Benchmark for rock-salt SrPo

Volume
- calculated, rev-vdW-DF2: 40.2 Å³/atom
- calculated, HSEsol: 38.82 Å³/atom
- calculated, PBE: 40.68 Å³/atom
- calculated, r2SCAN+rVV10: 39.5 Å³/atom
- calculated, PBEsol+D3: 37.59 Å³/atom
- calculated, HSE06+D3: 37.59 Å³/atom
- calculated, rSCAN: 40.4 Å³/atom
- calculated, PBEsol+SOC: 38.91 Å³/atom
- calculated, HSE06: 40.1 Å³/atom
- calculated, r2SCAN: 40.31 Å³/atom
- calculated, r2SCAN+D3(BJ)-ATM: 39.62 Å³/atom
- calculated, PBEsol: 38.6 Å³/atom
- calculated, PET-MAD-S 1.6 (machine-learned potential): 39.62 Å³/atom
- calculated, r2SCAN+SOC: 40.34 Å³/atom
- lab: 39.23 Å³/atom (diffraction)

Lattice constant a
- calculated, r2SCAN: 6.857 Å
- calculated, HSE06: 6.846 Å
- lab: 6.796 Å

Density
- calculated, r2SCAN: 6.11 g/cm³
- calculated, HSE06: 6.13 g/cm³
- calculated, PBE: 6.05 g/cm³
- calculated, HSEsol: 6.34 g/cm³
- calculated, HSE06+D3: 6.55 g/cm³
- calculated, r2SCAN+rVV10: 6.23 g/cm³
- lab: 6.3 g/cm³ (halite type)